Computed values

r²SCAN+SOC predicts that Te_As in monoclinic Cs₂In₂As₂O (C2/m) (on 1 of 8 sublattice sites) has a calculated max. energy gap near E_F of 1.022 eV and a calculated energy gap between occupied and unoccupied states of 0.000 eV.
r2SCAN meta-GGA gives rhombohedral Ca₇O₆S (R3̄) a crystal density of 3.21 g cm⁻³, an E_hull (compound itself excluded from the hull) of 95 meV per atom and a cohesive energy (E_coh) of 5.49 eV/atom.
DFT-LDA predicts that tetragonal MnIr₃ (P4/mmm) (+2.25% (110) biaxial strain, out-of-plane dimension fixed) (remark: not the ground state) has an average DOS within approximately ±0.4 eV of the Fermi level of 1.089 states/eV per atom and a largest atomic spin magnetic moment of 2.206 μ_B.
r2SCAN meta-GGA gives monoclinic NiPd₃Zn (C2/m) a spontaneous magnetization of 0.21 T and an electron spin polarisation at ε_F of -38 %.
r²SCAN + SOC predicts that InGaAlSb3 (Imm2) (remark: The undoped crystal's own electrons and holes change the coefficient by 10 μV/K or more up to 10¹⁸ per cm³ at 600 K and up to 10¹⁹ at 900 K, and the second set's often at heavier doping and lower temperature too. Those values, of which some even have their sign reversed, hang on the gap, and on giving electrons and holes the same relaxation time. r2SCAN usually makes a gap too narrow. HSE06 gives these bands a gap of 0.72 eV) has an intrinsic Seebeck coefficient along the a axis at 300 K of -557 μV/K, an intrinsic Seebeck coefficient along the a axis at 600 K of -333 μV/K, an intrinsic Seebeck coefficient along the a axis at 900 K of -266 μV/K, a Seebeck coefficient along b at zero doping and T = 300 K of -491 μV/K, a Seebeck coefficient along b at zero doping and T = 600 K of -260 μV/K and a Seebeck coefficient along b at zero doping and T = 900 K of -191 μV/K.
Boltzmann equation in r²SCAN gives orthorhombic CdSnP₁₄ (Pnma) an off-diagonal share of the lattice thermal conductivity at 300 K from r2SCAN Boltzmann transport of 5.00 %, an average phonon broadening relative to mode frequency at 300 K from the BTE with the r2SCAN functional of 1.20 % and a Tr(κ_L)/3 (r2SCAN, T = 300 K) of 3.39 W/m-K.
r2SCAN meta-GGA predicts that orthorhombic Ca₃Ga₈Al₃ (Immm) has a 450 nm reflectance of 67 %, a 550 nm reflectance of 65 %, a 633 nm reflectance of 64 % and a 650 nm reflectance of 63 %.
r²SCAN+U predicts that monoclinic NaTlPu₂Cl₈ (P2/m) has a Pu-projected spin moment magnitude from a calculation with spin-orbit coupling of 4.53 μ_B.
r²SCAN+rVV10 gives ZnIn2TeS3 (P1) an occupied Te 5s band center relative to the valence band maximum of -10.48 eV, an occupation n_5p per Te atom of 4.4, an occupied Te 5p band center relative to the valence band maximum of -1.95 eV, an occupation n_3p per S atom of 4.8 and an occupied S 3p band center relative to the valence band maximum of -2.70 eV.
vdW-DF-C09 gives LaSeCl (F-43m) a wavenumber of the lowest-lying optical phonon at the Brillouin zone centre (negative if imaginary) of 137.2 1/cm.
AM05 predicts that tetragonal CuAlBr₄ (I4̄) has a calculated minimum direct band gap of 2.855 eV. Experiment gives CuAlBr4 (P-42c) an optical gap of 4.39 eV (powder, diffuse reflectance onset).
HSE06+D3 gives zinc-blende GaN (F4̄3m) a cell volume per atom of 11.1 A^3/atom. Measurements on GaN (P63mc) find a volume of 11.52 Å³/atom (diffraction).
r2SCAN meta-GGA gives monoclinic Y₆AlSe₃S₂ (C2/m) a modulus of the sulfur nuclear quadrupole coupling e²Qq/h of 0.996 MHz and a highest nuclear quadrupole resonance frequency of sulfur of 0.513 MHz.
r²SCAN+rVV10 with HSE06 band edges predicts that the Pm3̄m YAg (111)/P3̄m1 CaMg₂Sb₂ (101̄1) interface (remark: this method failed a lab check: a barrier's change between two metals on one substrate) has a Φ_Bn of 0.46 eV and a Φ_Bp of 0.71 eV.
rVV10 gives Sn2H2Cl4 (P21/c) (+2% biaxial strain in the (001) plane) a strain energy per atom of 0.826 meV per atom and an avg. in-plane stress (+ = tension) of 0.261 GPa.
r²SCAN+rVV10 gives triclinic C₁₄H₈Cl₄N₂OS (P1̄) a modulus of the sulfur nuclear quadrupole coupling e²Qq/h of 29.5 MHz and a highest nuclear quadrupole resonance frequency of sulfur of 14.8 MHz.